Simulation summary

At the r²SCAN level, orthorhombic LuOs2Al10 intermetallic [Cmcm, orthorhombic] shows a cell volume per atom of 16 A^3/atom. Experimentally, it has a volume of 16.17 Å³/atom (293 K, diffraction).

According to r²SCAN, Er5P4S [I4/m] has a cell volume per atom of 22 A^3/atom.

At the SevenNet-l3i5 (machine-learned potential) level, rhombohedral copper indium nitride Cu2InN [R-3m, rhombohedral] shows a cell volume per atom of 14 A^3/atom.

According to r²SCAN, InAlP2 [R3m] (+3% biaxial strain in the (11-20) plane) has a cell volume per atom of 24 A^3/atom.

At the r²SCAN level, tetragonal copper iron oxide CuFe2O4 [P4_122, tetragonal] shows a cell volume per atom of 10 A^3/atom.

At the r²SCAN level, monoclinic LuAsO4 [P2_1/c, monoclinic] shows a cell volume per atom of 11 A^3/atom. Measurements on LuAsO4 (I41/amd) find a volume of 12.53 Å³/atom (diffraction).

At the r2SCAN+rVV10 level, B3 BeS shows a cell volume per atom of 14 A^3/atom.

According to r²SCAN, SrTiV2O8 [P-3m1] has a cell volume per atom of 15 A^3/atom.